Simulation summary

At the HSE06 level, tetragonal Ba2Bi2O5 (space group P4/mmm) shows a calculated bandgap energy of 0.00 eV.
At the Boltzmann equation in r²SCAN+rVV10 level, Mg4BeSe5 (space group I-4) (temperature: 300) shows a mean phonon thermal conductivity κph at 300 K calculated using r2SCAN with van der Waals corrections of 16.1 W/m-K, a minimum principal component of κph(300 K) from the BTE at the r²SCAN level of 15.07 W/m-K, a ratio of largest to smallest principal lattice thermal conductivity at 300 K from the phonon Boltzmann equation at the r²SCAN level of 1.10, an average relative linewidth ⟨Γ/ω⟩ at 300 K from the r2SCAN phonon Boltzmann equation of 0.70 % and a ratio of coherence conductivity κc to total lattice thermal conductivity κL at 300 K (BTE with the r2SCAN functional) of 0.73 %.
At the r2SCAN level, tetragonal LaNiPdSn2 (space group P4/nmm) shows an Im ε_inter at ħω = 3 eV of 10 and an Im ε_inter at ħω = 5 eV of 8.5.
According to r2SCAN, cubic NbMo (space group Pm-3m) has a calculated bandgap energy of 0.00 eV.
According to optB86b-vdW, NbMoSe4 (space group P-6m2) has an average volume per atom of 21.0 Å^3/atom.
At the an estimate of Ce³⁺'s light (PBEsol ΔSCF and a learned potential's force constants, scaled to measurement) level, orthorhombic Ca2HfO4 (space group Pbam) shows an estimated Ce³⁺ 5d→4f emission energy of 2.53 eV.
At the r²SCAN+U shifted to the HSE06 gap level, orthorhombic manganese(II) chromate (space group Cmcm) shows a static refractive index n(0) of 2.51, an ε_inf of 6.29, a refractive index at 589 nm of 2.95, a birefringence Δn at long wavelengths of 0.175, an optical birefringence at 589 nm of 0.317 and a photon energy at which the direct absorption coefficient reaches 1 μm⁻¹ of 1.47 eV.
According to r²SCAN+rVV10, β-trilead bis(orthophosphate) has a P–O nearest-neighbor distance of 1.54 Å and a Pb–O nearest-neighbor distance of 2.36 Å.
At the r²SCAN+U+rVV10 level, trigonal K3Cu2PdBr9 (space group P-3m1) shows a g(EF) of 0.24 per eV per atom.
At the HISS+SOC level, a (010) slab of orthorhombic CdZn4S3Te2 (space group Imm2) (6.1 Å thick) shows a calculated bandgap energy of 2.01 eV.
According to PBEsol, Sc2RuFeO6 (space group P4/mmm) has a near-Fermi-level density of states (DOS, window half-width ≈ 0.2 eV) of 0.722 states/eV per atom, a spin polarisation near the Fermi level of -55.53 % and a largest atomic spin magnetic moment of 1.824 Bohr magnetons.
According to MACE-MPA-0 (machine-learned potential), a Se_Te center in tetragonal ScPd5Te (space group P4/mmm) (1 out of 4) has an energy of substitution of 0.33 eV.
According to r2SCAN, tetragonal VCo2Zn (space group P4/mmm) has a rigidity modulus of 95.2 GPa, a Young modulus of 242 GPa, a ν of 0.27, a ρ of 8.24 g/cm³, a B of 176 GPa and a universal elastic anisotropy index of 0.69.
According to r²SCAN+rVV10, orthorhombic NaCuPuTe3 (space group Cmcm) has a ΔE to next VB (same spin) of 0.02 eV.
At the MS-B86bl level, a (001) slab of tetragonal SiSn (space group P4_322) (H-passivated thin film, t = 8.9 Å) shows a surface ionisation energy of 4.98 eV.
At the r2SCAN level, monoclinic FeRh2Se4 (space group C2/m) (at T = 600 K) shows a phonon frequency below which 50% of the heat is carried of 57 1/cm and a phonon frequency below which 90% of the heat is carried of 126 1/cm.
According to BLYP, cubic caesium silver bismuth bromide (space group Fm-3m) has a modulus of elasticity in shear (isotropic) of 5.10 GPa, an isotropic Young's modulus of 13.9 GPa, a ν_iso of 0.359, a stiffness matrix element C11 of 21.9 GPa, a stiffness matrix element C12 of 13.6 GPa and a stiffness matrix element C13 of 13.6 GPa. Experimentally, it has a Young's modulus of 22.6 GPa, a C11 of 44.52 GPa (single crystal, inelastic X-ray scattering) and a C12 of 19.4 GPa (single crystal, 293 K, Brillouin light scattering).
At the r²SCAN+rVV10 level, orthorhombic CsCoNpS3 (space group Cmcm) shows a me* of 1.70 m₀.
At the r2SCAN level, Nd3Si2O8Cl (space group C2/c) shows an ε_inf of 3.53, an ionic part of the relative permittivity of 8.78, a RI of 1.88, a birefringence Δn of 0.038, a normal-incidence reflectance below the band gap of 0.093 and an electronic polarizability of 21.5 Å³ per formula unit.
At the r2SCAN level, Rh5ZnIn4 (space group P4/mmm) shows an Im ε_inter at ħω = 3 eV of 11 and an Im ε_inter at ħω = 5 eV of 8.2.
At the r²SCAN+rVV10 level, the CuGaS2 (110)/ZnGeP2 (110) interface (remark: not checked against measurements) shows a valence band offset Ev(CuGaS2) − Ev(ZnGeP2) of 0.05 eV and a conduction band offset Ec(CuGaS2) − Ec(ZnGeP2) of -0.06 eV.
According to r²SCAN+U, rhombohedral Ba2La2NiW2O12 (space group R-3m) has a magnitude of the spin contribution to the nickel magnetic moment in the presence of SOC of 1.70 Bohr magnetons and a total spin magnetization with SOC of 2.00 μB per formula unit.
According to r²SCAN+rVV10, tetragonal K5AgO2S (space group P4/mmm) has a hole effective mass in the ab plane of 2.4 m₀ and a m*h,∥c of 13 m₀.
At the OFR2 level, HfSnSe2Te2 (space group P-3m1) shows a near-Fermi-level density of states (DOS, window half-width ≈ 0.2 eV) of 0.148 states/eV per atom.
According to r2SCAN, rhombohedral LiBi (space group R-3m) has a near-Fermi-level density of states (DOS, window half-width ≈ 0.2 eV) of 0.337 states/eV per atom and a mean magnitude of the group velocity on the Fermi surface of 10.15 10⁵ m/s.
At the HSE06 level, monoclinic HfPtSn2S8 (space group C2/m) shows a calculated bandgap energy of 1.60 eV.
According to PBEsol, rhombohedral Pb2MgSnTe4 (space group R3m) ((11-20) in-plane biaxial strain of +2%) has a lowest ω_opt(Γ) (< 0 if imaginary) of 33.25 1/cm.
According to r2SCAN, Heusler LuPd2Sn has an absorption cross section per unit volume of a small sphere in water from 400 to 700 nm of 25 μm²/μm³ and an absorption cross section per unit volume of a small sphere in water from 700 to 1350 nm of 6.2 μm²/μm³.
According to BEEF-vdW, Pb4MgS2Se3 (space group R-3m) (remark: doubtful: it includes the strain energy of another functional's geometry) has an enthalpy of formation of -0.71 eV atom⁻¹.
At the r²SCAN+U level, Li4NiTaO6 (space group C2) shows an enthalpy of formation of -2.33 eV atom⁻¹.
According to r²SCAN+U, melanotekite (Pb2Fe2Si2O9) has a ρ of 6.18 g/cm³ and a ΔE vs. competing phases of 0 meV atom⁻¹. In experiments on it, the density is 6.3 g/cm³ (melanotekite, X-ray density, pure Fe end member).
According to r2SCAN, orthorhombic TaNb6W (space group Amm2) has a reflectance at 450 nm of 55 %, a reflectance at 550 nm of 54 %, a reflectance at 633 nm of 55 % and a reflectance at 650 nm of 55 %.